Task: estimate the vdW-DF-cx result for InSnCrCl6 [P3].
Answer: largest atomic spin magnetic moment 2.776 μ_B

Q: What does DFT-r2SCAN give for double perovskite Nd2MgTiO6?
A: The frequency ω of the strongest infrared-active mode is 362 1/cm, the highest infrared intensity among the vibrational modes is 1297 km/mol, the IR intensity summed over all modes is 10755 km/mol and the highest LO frequency of the IR-active modes is 685 1/cm.

Q: What does DFT-HSE06 give for TaMoNiAl intermetallic [F-43m]?
A: The lowest q = 0 optical phonon frequency ν_opt (minus sign if imaginary) is 176.7 1/cm.

Q: What does DFT-HSE06 give for rubidium thallium lead bromide (Rb2Tl2PbBr6) [C2/m]?
A: The calculated minimum direct band gap is 3.80 eV, the calculated band gap with SOC is 3.11 eV and the calculated Eg^dir (with SOC) is 3.21 eV.

Task: estimate the DFT-r2SCAN result for calcium germanide (CaGe3) [I4/mmm] (remark: metallic, and in good metals electrons carry most of the heat).
Answer: electronic thermal conductivity κe at room temperature estimated using the Wiedemann-Franz law 14 W/mK, ratio of bulk modulus to shear modulus 1.64, longitudinal acoustic velocity 4.39 km/s, transverse sound velocity 2.55 km/s, Debye velocity 2.83 km/s, θD 306 K and theoretical minimum κL 0.70 W/mK
Experimentally, it has a Debye temperature of 330 K (calorimetric, low-temperature heat capacity).

Q: What does r2SCAN, Reuss's bound at 300 K give for chalcopyrite CdSnP2?
A: The r2SCAN Reuss-averaged bulk modulus at room temperature is 63.3 GPa.

Q: What does DFT-r2SCAN give for hafnium bismuth phosphide (Hf2BiP) [R3m]?
A: The ε″ (interband, 0.5 eV) is 54, the ε″ (interband, 0.75 eV) is 55, the ε″ (interband, 1 eV) is 37, the ε″ (interband, 1.25 eV) is 28, the ε″ (interband, 1.5 eV) is 22 and the ε″ (interband, 2 eV) is 22.

Q: What does DFT-r2SCAN give for potassium lutetium oxide (KLuO2) [P6_3/mmc]?
A: The mean atomic volume is 15.3 Å³/atom.

Q: What does DFT-r2SCAN give for rubidium promethium dysprosium oxide (Rb3Pm2DyO6) [C2/m]?
A: The me* is 0.61 m_0.

Q: What does DFT-HSE06 give for Ga2PAs [P3m1]?
A: The calculated E_gap is 1.59 eV.
Measurements on Ga2PAs (alloy, F-43m) find a band gap of 2.0 eV (300 K).

Task: estimate the r2SCAN+rVV10 result for La3Pt3Bi4 intermetallic [I-43d].
Answer: intensity reflection coefficient at 450 nm 43 %, intensity reflection coefficient at 550 nm 49 %, intensity reflection coefficient at 633 nm 50 % and intensity reflection coefficient at 650 nm 48 %

Task: estimate the DFT-PBEsol result for cadmium magnesium zinc sulfide (CdMg2ZnS4) [P3m1].
Answer: static dielectric constant 8.0

Q: What does r2SCAN shifted to the HSE06 gap give for Cs2Ti(BO3)2 [R-3m]?
A: The long-wavelength refractive index is 1.81, the ε∞ is 3.29, the refractive index at 589 nm is 1.85, the static electronic birefringence is 0.110, the optical birefringence at 589 nm is 0.124 and the νd is 27.

Task: estimate the strained cells' levels (r2SCAN, without spin-orbit coupling) result for Be2SnSiAs4 [I-4].
Answer: electron deformation potential 0.6 eV

Q: What does DFT-r2SCAN give for La3Ag2Zn2 intermetallic [Immm]?
A: The CIE L* is 84, the redness (a*) is 2, the colour coordinate b* is 10 and the CIE 1976 a,b chroma is 10.

Q: What does r2SCAN+rVV10 give for La2I3Cl3 [P-6]?
A: The energy above the ground-state hull is 22 meV atom⁻¹, the cohesive energy Ec is 4.40 eV/atom, the theoretical density is 5.00 g cm⁻³ and the formation enthalpy with spin-orbit coupling is -2.297 eV/atom.

Q: What does DFT-r2SCAN give for BaV2SiO8 [P-3]?
A: The one-dimensional rms displacement of Ba atoms at 0 K is 0.041 Å, the one-dimensional rms displacement of V atoms at 0 K is 0.037 Å, the one-dimensional rms displacement of Si atoms at 0 K is 0.042 Å and the one-dimensional rms displacement of O atoms at 0 K is 0.060 Å.

Q: What does r2SCAN+rVV10 give for calcium yttrium sulfide (CaY2S4) [Fd-3m]?
A: The cV(298 K) is 0.463 J g⁻¹ K⁻¹.

Task: estimate the DFT-r2SCAN result for Mg2Pd6B [P4/mmm].
Answer: Bader volume averaged over Mg sites 5.8 Å³, Bader volume averaged over Pd sites 19.1 Å³ and Bader volume averaged over B sites 5.9 Å³

Task: estimate the DFT-r2SCAN result for ruthenium-99 Mössbauer spectra of Ta3Fe2Ru intermetallic [P4/mmm].
Answer: δ(Ru) relative to metallic Ru 0.03 mm/s, signed quadrupole coupling constant (QCC) of Ru -0.09 mm/s, principal EFG component Vzz at the Ru site -1.19 ×10²¹ V/m² and EFG asymmetry parameter η at the Ru site 0.00

Q: What does DFT-PBEsol give for the (101) face of palladium sulfide (PdS) [P4_2/mmc] (film thickness 15.1 Å)?
A: The calculated E_gap is 0.00 eV.
In experiments on bulk PdS (P42/m), the band gap is 1.6 eV.

Task: estimate the DFT-r2SCAN result for barium zinc tin germanide (Ba2Zn4Sn3Ge) [P-4m2].
Answer: CIE L* 79, redness (a*) -2, colour coordinate b* -2 and CIE 1976 a,b chroma 3

Q: What does DFT-r2SCAN give for strontium indium germanide (Sr2In3Ge2) [C2/m]?
A: The CIE L* is 83, the redness (a*) is -2, the colour coordinate b* is 0.00 and the CIE 1976 a,b chroma is 2.

Q: What does r2SCAN+U give for manganese zirconium niobium oxide (MnZrNbO6) [P4_2nm]?
A: The principal EFG component Vzz at the Mn site is -8.13 ×10²¹ V/m², the EFG asymmetry parameter η at the Mn site is 0.30, the size of the Mn NMR quadrupolar coupling CQ is 64.9 MHz, the frequency of the uppermost Mn NQR line is 19.1 MHz, the principal EFG component Vzz at the Zr site is -7.63 ×10²¹ V/m² and the EFG asymmetry parameter η at the Zr site is 0.25.